First-principles data

Within BEEF-vdW, α-Hf is found to have a volume of 22.5 Å³/atom. In the lab, it shows a volume of 22.35 Å³/atom (diffraction).
Within DFT-r2SCAN, the scandium iridium germanide ScIr4Ge2 (P42/mnm) is found to have a volume of 16.0 Å³/atom.
Within DFT-r2SCAN, the magnesium chromium oxide MgCrO4 (P-1) is found to have a volume of 13.9 Å³/atom. Experimentally, MgCrO4 (Cmcm) has a volume of 11.78 Å³/atom (diffraction).
Within DFT-r2SCAN, La6AsO12 (R-3) is found to have a volume of 15.8 Å³/atom.